PdAsO₄ [Pnc2, #30] / r2SCAN / formation energy from the elements: -0.83 eV atom⁻¹
tetragonal CsAuI3 perovskite [I4/mmm], on the r2SCAN+rVV10 structure / LC-ωPBE / calculated minimum vertical gap between the valence and conduction bands: 4.29 eV [experiment: band gap 1.06 eV (powder, optical absorption edge)]
ScZrCS [P6̄m2, #187] / r2SCAN / magnitude of the Zr quadrupole coupling constant: 5.04 MHz / max. NQR freq. (Zr): 1.51 MHz / electric field gradient (EFG) Vzz at carbon nuclei: 0.46 ×10²¹ V/m² / C quadrupolar asymmetry parameter ηQ: 0.00
interface between crystalline Mo₃Pb and a-HfO₂, interfacial oxygen 4.5 nm⁻² / r2SCAN (remark: a learned potential made the glass; this method failed its lab check) / WF_eff: 4.379 eV
Zr₂Ti₄Au₃N₃ [C2/c, #15] / r2SCAN / density of states at the Fermi level: 0.52 per eV per atom
MgNiCuZn [F-43m] / r2SCAN / Ni 3d projected DOS at the Fermi level (states/eV per Ni atom): 0.59 / Cu 3d projected DOS at the Fermi level (states/eV per Cu atom): 0.080 / Zn 3d projected DOS at the Fermi level (states/eV per Zn atom): 0.008
zircon-type HfSiO₄(100) with a hexagonal V₂AlC(101̄0) overlayer / r²SCAN+rVV10 (remark: this method failed a lab check: work of separation) / work per unit area to separate the interface into two free surfaces: 0.76 J m⁻²
TiZn [Cmmm, #65] / optB88-vdW / formation energy from the elements: -0.20 eV atom⁻¹
ZnMn₂O₈ [P3̄, #147] / r²SCAN+rVV10 shifted to the HSE06 gap / photon energy hν at the 1 per micron onset of direct absorption: 2.89 eV / calculated excess of the optical onset over the energy gap: 0.08 eV / photon energy hν at the 10 per micron onset of direct absorption: 2.94 eV / direct contribution to the absorption coefficient at 589 nm: 0.00 per μm / ideal solar cell efficiency for a 0.5 μm thick absorber with direct absorption only: 5.8 %
GeO2 [P1] / HSE06 / calculated Eg: 5.30 eV [experiment: GeO2 (rutile, P42/mnm): band gap 4.68 eV]
MgPdBi₂ [P3̄m1, #164] / PET-MAD, harmonic, on a structure that the potential relaxed and DFT didn't / lowest Γ-point optical phonon frequency from a machine-learned potential (negative if imaginary): 69 cm⁻¹ / ML-potential frequency of the top Gamma-point phonon excluding the LO shift: 237 cm⁻¹ / lowest cell-doubling zone-boundary phonon frequency (MLIP, imaginary modes shown as negative): 41 cm⁻¹ / frequency of the most unstable phonon mode with a machine-learned interatomic potential (negative, or 0 if all modes are stable): 0 cm⁻¹ / highest phonon frequency from a machine-learned interatomic potential: 241 cm⁻¹ / MLIP-predicted mean phonon wavenumber: 108 cm⁻¹
C₁₅H₁₅Br₂Cu₂N₃O₃ [P1̄, #2] / r²SCAN + SOC / VB spin splitting: 0.00 meV / spin-splitting parameter α of the valence band: 0.00 eV Å / CB spin splitting: 0.00 meV / spin-splitting coefficient αCB: 0.00 eV Å